First-principles data

According to HSE12s, tetragonal TaNi₂Si₂ (I4/mmm) has a volume of 12.5 Å³ per atom.
According to DD-RSH-CAM, a H interstitial in orthorhombic LaTaO₄ (Cmc2₁) (remark: The perfect crystal gains by a distortion that a defect or a carrier set off in another calculation, so it is probably unstable at 0 K, and these numbers are for the undistorted form) has a transition level above valence band (+1/-1) of 4.68 eV and a transition level below conduction band (+1/-1) of 1.46 eV.
According to r²SCAN, monoclinic SrSn(PO₄)₂ (C2/c) (calculated at 300 K) has a lattice thermal conductivity within one 100 nm grain (a) of 1.6 W/(m K), a lattice thermal conductivity within one 100 nm grain (b) of 3.0 W/(m K) and a lattice thermal conductivity within one 100 nm grain (c) of 1.9 W/(m K).
According to HSE06 + SOC, Ba2GeTe2Se2 (P21/m) has a undoped Seebeck coefficient with scattering by density of states (900 K) of 284 μV/K.
At the r2SCAN+rVV10 level, monoclinic C₅H₄Br₂CuN (P2₁/c) shows an electron density of states mass of 12 m_e, an effective density of conduction states at 300 K of 9.9e+20 per cm³, a distance to the next conduction band of 0.00 eV, a hole mass of 5.3 m_e, a hole density of states mass of 5.1 m_e and an effective density of valence states at 300 K of 2.9e+20 per cm³.
According to r²SCAN, a (101̄1) slab of hexagonal PrPt₄B (P6/mmm) (outermost layer a half-occupied layer of Pr, subsurface B) has a surface energy of 1.58 J/m².
At the r2SCAN+U level, beta-CrPO4 (Cmcm) shows a mean Bader charge (Cr) of 1.98 e, a mean Bader charge (P) of 3.88 e and a mean Bader charge (O) of -1.47 e.
At the r²SCAN level, hexagonal La₂Au₃Al₆ (P6̄2m) shows a unscreened plasma energy of free electrons of 3.55 eV, a least unscreened plasma energy over polarisations of 2.80 eV, a lowest plasmon of 13.43 eV, a sunlight absorbed by an opaque piece of 44 %, a daylight through a 10 nm film of 23 % and a width of hyperbolic range of 0.00 eV.
At the DD-r2SCANH with spin-orbit coupling level, cubic Sr₃CdO₄ (Pm3̄m) shows an excess of the least direct gap over the band gap by DD-r2SCANH of 0.27 eV.
According to r²SCAN, Y4CoIr (C2/c) has a magnetisation of 0.009 T and a spin polarisation at Fermi level of -11 %.
At the DFT-LDA level, cubic YB₆ (Pm3̄m) shows a longitudinal speed of sound of 8.77 km/s, a transverse speed of sound of 4.64 km/s and a Debye temperature of 656 K. As measured, YB6 (Pm-3m) has a Debye temperature of 706 K (CaB6-type cubic, single crystal, calorimetric, low-temperature specific heat).
According to r2SCAN+rVV10, monoclinic Tl₃BiS₃ (P2₁/m) has a field gradient Vzz (Bi) of -1.89 ×10²¹ V/m², a field gradient's asymmetry (Bi) of 0.76, a quadrupole coupling size (Bi) of 19.3 MHz and a highest NQR line (Bi) of 3.06 MHz.
At the r²SCAN level, rhombohedral ordered Hf₀.₅Zr₀.₅Cu₃ (R3̄) shows a permittivity at 633 nm (ε1) of 3.8 and a permittivity at 633 nm (ε2) of 22.
According to r2SCAN with HSE06 band edges, Ti-site Pd in rutile (TiO₂) (growth conditions giving the lowest defect formation energy) (remark: further charges may be stable) has a formation energy with Fermi level at valence band top (charge 0) of 1.02 eV, a formation energy with Fermi level at valence band top (charge -1) of 3.02 eV, a formation energy with Fermi level at valence band top (charge -2) of 5.21 eV, a formation energy with Fermi level at valence band top (charge -3) of 8.06 eV and a formation energy with Fermi level at valence band top (charge -4) of 11.11 eV.
According to r²SCAN, Na2B12H12 (P21/c) has an electronic permittivity of 2.69, an ionic permittivity of 1.75, a refractive index of 1.64, a birefringence of 0.032, a reflectance below the gap of 0.059 and an electronic polarisability of 22.0 Å³ per formula unit.
At the r²SCAN level, a self-trapped hole in CaB4S7 (Pmn21) shows a trapping energy of 0.28 eV, a level above valence band of 0.67 eV, a distortion energy of 0.39 eV and a hopping barrier of 0.10 eV.